Simulation summary

- Au2AgIn in P3m1: PET-OMAD-S (machine-learned potential) bulk modulus K 109 GPa
- CaLuIr4B4 in F222, #22: r²SCAN bulk modulus K 200 GPa
- TaTiMo2 in Fm-3m, #225: PET-MAD-S 1.6 (machine-learned potential) bulk modulus K 173 GPa
- Zr2CuHg in Fm-3m, #225: r²SCAN bulk modulus K 119 GPa
- Sc3Hf3FeGa2 in P-62m: GGA-PBE bulk modulus K 88 GPa
- CaAl2Si2 in P-3m1, #164: PET-OMAD-S (machine-learned potential) bulk modulus K 59 GPa
- TiTaAl2 in I4/mmm, #139: GGA-PBEsol bulk modulus K 144 GPa
- Cd5Zn3Se4S4 in P-4, #81: r²SCAN bulk modulus K 61 GPa
- WCu in P4/nmm, #129: GGA-PBEsol bulk modulus K 227 GPa
- TaWMoP3 in P3m1, #156: PET-OMat-S (machine-learned potential) bulk modulus K 212 GPa
- Hf4C3N in Pm-3m, #221: GGA-PBEsol bulk modulus K 266 GPa
- Ti4MoAl3 in I4/mmm, #139: r²SCAN bulk modulus K 137 GPa
- Ta5W4Sn in R-3m, #166: r²SCAN bulk modulus K 234 GPa
- NaLi5Sb2 in P3m1, #156: PET-OMAD-S (machine-learned potential) bulk modulus K 26 GPa
- Ti2ZrC3 in I4/mmm, #139: GGA-PBEsol bulk modulus K 247 GPa
- RbCuO2 in Cmcm, #63, spin polarisation off: r²SCAN bulk modulus K 38 GPa
- YPb3S4 in Pm-3m, #221: GGA-PBEsol bulk modulus K 65 GPa
- LaThSi2 in Amm2: r²SCAN bulk modulus K 81 GPa
- La2TiN3H in Immm, #71: r²SCAN bulk modulus K 159 GPa
- γ-copper monobromide: r²SCAN bulk modulus K 50 GPa [expt.: bulk modulus = 36.6 GPa (powder, high-pressure neutron diffraction)]
- cubic BaCl2 in Fm-3m: PET-OMAD-S+D3(BJ) (machine-learned potential) bulk modulus K 36 GPa [expt.: BaCl2 (Pnma): bulk modulus = 47.2 GPa]
- beta-cristobalite SiO2 in I-42d, +0.75% biaxial strain in the (001) plane: GGA-PBEsol bulk modulus K 23 GPa [expt.: unstrained SiO2 (amorphous, fused silica): bulk modulus = 38 GPa]
- MgGeN2 (magnesium germanium nitride) in R-3m, #166: PET-MAD-S 1.6 (machine-learned potential) bulk modulus K 208 GPa
- LiMgF3 in R3c, #161: r²SCAN bulk modulus K 83 GPa